Calculated properties

r2SCAN+SOC gives GaInZn3O6 (#160) a valence-band spin splitting Δ_v of 0.00 meV and a conduction-band spin splitting of 0.00 meV.
r2SCAN meta-GGA predicts that Co3Zn2 (R-3m) (remark: metallic, and in good metals electrons carry most of the heat) has a bulk-to-shear modulus ratio of 2.38, a longitudinal sound velocity v_L of 5.39 km s⁻¹, a S-wave velocity V_S of 2.80 km s⁻¹, an average sound speed v_avg of 3.13 km s⁻¹, a Debye characteristic temperature of 410 K and a minimum lattice contribution to the thermal conductivity of 1.2 W/(m·K).
r2SCAN+rVV10 with HSE06 band edges predicts that the point defect V_{Mg} in CdMg2SeS2 (#36) (remark: further charges may be stable) has an unpaired-spin count for q = +4 of 0.00, an unpaired-spin count for q = +2 of 0.00, an unpaired-spin count for q = -1 of 1 and an unpaired-spin count for q = -2 of 0.00.
r2SCAN meta-GGA gives CuCoIrS4 (Imma) (remark: metallic, and in good metals electrons carry most of the heat) a bulk-to-shear modulus ratio of 2.85, a longitudinal sound velocity v_L of 5.28 km s⁻¹, a S-wave velocity V_S of 2.58 km s⁻¹, an average sound speed v_avg of 2.90 km s⁻¹, a Debye characteristic temperature of 342 K and a minimum lattice contribution to the thermal conductivity of 0.91 W/(m·K).
PET-OMAD-S (machine-learned potential) gives ordered Ge0.5Si0.5C (#115) (under an applied pressure of 8 GPa) a volume per atom of 10.7 Å³ per atom.
r2SCAN+rVV10 gives Ag(111) on KMgF3(110) (cubic perovskite structure) (remark: this method failed a lab check: a work of adhesion's change between two substrates) a work of separation of 0.44 J/m2, an adhesion energy W_ad (capped at twice the metal's surface energy) of 0.44 J/m2 and a Young's contact angle of 130 °.
r2SCAN meta-GGA gives Zr4AgIn (Cmmm) an interband contribution to ε_2 at 3 eV of 13 and an interband contribution to ε_2 at 5 eV of 8.3.
r2SCAN meta-GGA gives Zn5Cu2TiHf2 (#127) an electron occupation of the 5d subshell per hafnium atom of 3.7, an occupied Hf 5d band centre relative to E_F of -2.29 eV, an electron occupation of the 3d subshell per titanium atom of 3.2, an occupied Ti 3d band centre relative to E_F of -1.48 eV, an electron occupation of the 3d subshell per copper atom of 9.7 and an occupied Cu 3d band centre relative to E_F of -3.97 eV.
r2SCAN meta-GGA predicts that ScCaAs (#139) has a C_abs/V of a small sphere in water (400–700 nm) of 8.3 μm²/μm³ and a C_abs/V of a small sphere in water (700–1350 nm) of 9.4 μm²/μm³.
HISS+SOC predicts that TiAg4Te4 (#121) has a minimum optical phonon frequency ω_min at the Γ point (imaginary modes negative) of 31.13 cm^-1.
r2SCAN meta-GGA predicts that InNi2FeN (#123) has a lightness (L*) of 70, a CIELAB a* of -1, a color parameter b* of 0.00 and a C* of 1.
r2SCAN+rVV10 predicts that Sb17Ge9Se74 glass (remark: a learned potential made the glass; its conductivities tend to be high) has a Cahill-Pohl minimum thermal conductivity at 300 K of 0.25 W/(m·K), a high-temperature amorphous limit of thermal conductivity (Cahill–Pohl) of 0.25 W/(m·K), a longitudinal acoustic velocity of 2.10 km s⁻¹ and a shear sound velocity of 1.14 km s⁻¹.
r2SCAN meta-GGA gives AlScY (#189) a reflectance (λ = 450 nm) of 42 %, a reflectance (λ = 550 nm) of 51 %, a reflectance (λ = 633 nm) of 58 % and a reflectance (λ = 650 nm) of 58 %.
r2SCAN meta-GGA predicts that Sc5As4S (#71) has a ħω_ph at 50% of cumulative ρ(77 K) of 22 meV.
r2SCAN meta-GGA gives Ga5Rh6Nb (#71) a Re ε_r at 633 nm wavelength of 11 and an imaginary part of the dielectric constant at a wavelength of 633 nm of 21.
HSE06 hybrid DFT predicts that RhZr2 (I4/mcm) has a formation energy from the elements of -0.66 eV per atom.
HSE06, as a correction to r2SCAN+rVV10 predicts that the (001) facet of Sr4AsI5 (#10) has a HSE06 ionization potential of the most stable surface of 5.71 eV and a depth of the HSE06 conduction band minimum below the vacuum level of 3.32 eV.
r2SCAN+rVV10 gives C7H4Cl2N4 (P21/c) an average electron effective mass of 2.40 m_0.
r2SCAN meta-GGA predicts that Sr2TmRuO6 (P21/c) has a bulk modulus of 157 GPa.
r2SCAN meta-GGA predicts that ordered Ga0.25Al1.75O3 (#148) has a square root of the per-axis mean-square displacement (MSD) of Ga at 0 K of 0.034 Å, a square root of the per-axis mean-square displacement (MSD) of Al at 0 K of 0.041 Å and a square root of the per-axis mean-square displacement (MSD) of O at 0 K of 0.047 Å.
HSE06 hybrid DFT predicts that defect chalcopyrite zinc indium telluride (keeping the CdIn2Te4 lattice) has a calculated VBM–CBM gap of 1.64 eV. Experiment gives unstrained ZnIn2Te4 (I-4) a band gap of 1.4 eV (roughly, a direct gap, at an unstated temperature, by optical absorption).
r2SCAN meta-GGA predicts that InSr4P (#123) has an average interband contribution to Im(ε) in the 800–2500 nm range of 7.5.
r2SCAN+rVV10 predicts that C11H18Cl3N3O3 (#7) has a volume per atom of 9.7 Å³ per atom.
r2SCAN+SOC predicts that TaTiSi2 (#10) has a formation energy from the elements of -0.16 eV per atom.
r2SCAN+U gives SrCuZnP2O8 (#2) a mean Cu spin magnetic moment including the spin polarization it induces of 1 μB.
r2SCAN+SOC predicts that positive charge carriers (holes) in Sc2O2S (scandium oxysulfide) (#194) has a S at carrier concentration 1e+18 cm⁻³ and T = 900 K of 724 μV K⁻¹, a S at carrier concentration 1e+19 cm⁻³ and T = 900 K of 526 μV K⁻¹, a S at carrier concentration 1e+20 cm⁻³ and T = 900 K of 328 μV K⁻¹ and a S at carrier concentration 1e+21 cm⁻³ and T = 900 K of 138 μV K⁻¹.
r2SCAN meta-GGA gives CaLaRh2In4 (Amm2) a Re ε_r at 633 nm wavelength of 1.1 and an imaginary part of the dielectric constant at a wavelength of 633 nm of 16.
r2SCAN+U gives PuNa2CsCl6 (#146) a formation energy from the elements of -2.26 eV per atom.
r2SCAN+rVV10 predicts that C8H8Cu3Na2O16 (#2) has an electron effective mass along a direction 24° from [111] of 26 m_0.
r2SCAN+rVV10 gives Sr2GeCl6 (#14) a formation energy from the elements of -2.23 eV per atom.
r2SCAN meta-GGA gives InCa2LiGe2 (#62) a bulk modulus of 48 GPa.
HSE06 hybrid DFT gives NaLiCuF4 (Imma) a largest unsigned sphere-projected magnetic moment among copper sites of 0.82 μB.